Al2AsP (space group I-42d); r²SCAN + SOC; Seebeck coefficient at zero doping and T = 900 K: -335 μV/K
LaRhO3 (space group Pnma, no. 62), at T = 600 K; r2SCAN; third-order anharmonic force in classically sampled thermal configurations as a percent of the harmonic force: 24; percentage contribution of four-phonon processes to the scattering of heat-carrying phonons: 13; off-diagonal contribution to lattice thermal conductivity in percent: 16
BaAu10Sb (space group Pmmm, no. 47); r2SCAN; DOS at EF with SOC: 0.36 per eV per atom
YPtAl5 (space group P4/mmm, no. 123); r2SCAN; Y 4d electron count per atom (filled states): 2.7; band center ε_4d − EF of occupied Y states: -2.83 eV; Pt 5d electron count per atom (filled states): 9.0; band center ε_5d − EF of occupied Pt states: -5.20 eV; Al 3p electron count per atom (filled states): 2.1; band center ε_3p − EF of occupied Al states: -3.83 eV
SrZnF4 (space group I41/a); r2SCAN; root-mean-square displacement of Sr along one axis at 298 K: 0.099 angstrom; root-mean-square displacement of Zn along one axis at 298 K: 0.113 angstrom; root-mean-square displacement of F along one axis at 298 K: 0.139 angstrom
MnCoGe (space group P6_3/mmc, no. 194); optPBE-vdW; mean density of states in a window of roughly ±0.4 eV centred on EF: 0.792 states/eV per atom; spin polarization near the Fermi level: -12.20 %; maximum spin magnetic moment on a single atom: 2.469 μ_B; vs experiment: ordered moment 2.4 μB (hexagonal Ni2In-type, for Mn, NMR)
BaZrN2 (space group P4/nmm, no. 129), small electron polaron; r2SCAN (remark: no self-trapped carrier was found); trapping energy E_trap: 0.00 eV
Y3Au3Sb4 (space group I-43d, no. 220), temperature: 300, bands: hse06, carriers: electrons, doping: 19; AMSET without the carriers' screening of phonons (r²SCAN's bands fitted to HSE06's, with spin-orbit coupling); AMSET-predicted Seebeck coefficient α at room temperature for 10¹⁹ cm⁻³ electron doping: -220 μV/K; maximum n-type power factor at room temperature (AMSET): 32.8 μW/(cm K²); peak n-type thermoelectric power factor S²σ at room temperature along the most favorable axis, from AMSET: 32.8 μW/(cm K²); thermoelectric power factor (PF) anisotropy ratio, best/worst axis, with electron doping optimised for the best axis (AMSET, T = 300 K): 1.0; peak dimensionless figure of merit for electron carriers at room temperature with an assumed phonon thermal conductivity κph: 0.46